Computed values

We ran r²SCAN on monoclinic CsHF (space group #12) (-0.75% strain applied along the [100] axis) (remark: doubtful) and found that its strain energy per atom is 0.166 meV atom⁻¹ and its uniaxial stress (tension positive) is -0.309 GPa.

We ran r²SCAN on tetragonal lutetium disilicide (LuSi2) (space group #141) and found that its crystal density is 7.027 g/cm^3, its mean distance to the closest neighbouring atom is 2.540 Å, its lattice constant a is 3.817 Å, its unit-cell edge length c is 15.00 Å and its average nearest-neighbor distance at the 12-coordinate Lu site is 3.031 Å. When LuSi2 (phase not stated) is measured, the density is 7.81 g/cm³ (X-ray density).

We ran r²SCAN+rVV10 on triclinic FeC6O3SCl2 (space group #2) and found that its calculated min. direct gap is 2.57 eV.

When Cd3ReO6 (space group P21/c) is calculated with r²SCAN, the heat of formation is -1.4 eV/atom.

We ran r²SCAN on HgCr2Se4 (space group Fd-3m) and found that its m(Cr) is 2.95 μ_B and its m(Se) is -0.10 μ_B. In the lab, it shows an ordered moment of 3 μB (for Cr, 2 K, saturation magnetization per Cr ion).

We ran r²SCAN on tetragonal PdAu5Zn4 (space group #123) and found that its palladium 4d occupation number per atom is 9.5, its occupied Pd 4d band centre relative to EF is -2.31 eV, its gold 5d occupation number per atom is 9.8, its occupied Au 5d band centre relative to EF is -4.97 eV, its zinc 3d occupation number per atom is 10 and its occupied Zn 3d band centre relative to EF is -7.89 eV.

We ran r²SCAN on Sr5Ga2F16 (space group Ccce) and found that its heat of formation is -3.8 eV/atom.

We ran r²SCAN+rVV10 with HSE06 band edges on the arsenic vacancy in monoclinic As2SeS2 (space group #14) (Wyckoff position 4e (0.29, 0.67, 0.98), at the chemical potential limit most favorable to the defect) and found that its defect formation energy of the -3 charge state for EF at the valence band edge is 5.32 eV.

We ran r²SCAN with HSE06 band edges on F on S's site in Cu2Ga2Se3S (space group C2) (in the growth that favours it most) and found that its defect formation energy of the +1 charge state for EF at the valence band edge is 0.81 eV, its defect formation energy of the 0 charge state for EF at the valence band edge is 2.19 eV and its defect formation energy of the -1 charge state for EF at the valence band edge is 2.99 eV.

When monoclinic Y6P3Se2S (space group #12) is calculated with r²SCAN, the Bader partial charge averaged over Y sites is 1.79 e, the Bader partial charge averaged over P sites is -2.05 e, the Bader partial charge averaged over Se sites is -1.51 e and the Bader partial charge averaged over S sites is -1.58 e.

When tetragonal CaAuGaAl2 (space group #107) is calculated with r²SCAN, the L* (CIELAB colour) is 81, the CIELAB red-green coordinate a* is -4, the CIELAB b* is -1 and the chroma C* is 4.

We ran r²SCAN on tetragonal Ba2SrIn2O6 (space group #139) (at a temperature of 300 K) and found that its lattice thermal conductivity κL is 2.3 W/m·K, its isotopically pure lattice thermal conductivity is 2.3 W/m·K, its lattice thermal conductivity at a crystallite size of 100 nm is 1.9 W/m·K, its thermal diffusivity due to phonons is 1.0 mm²/s, its volumetric heat capacity at constant volume is 2.16 MJ/(m³ K) and its heat-capacity-weighted anharmonic phonon linewidth as a percentage of frequency is 5.4.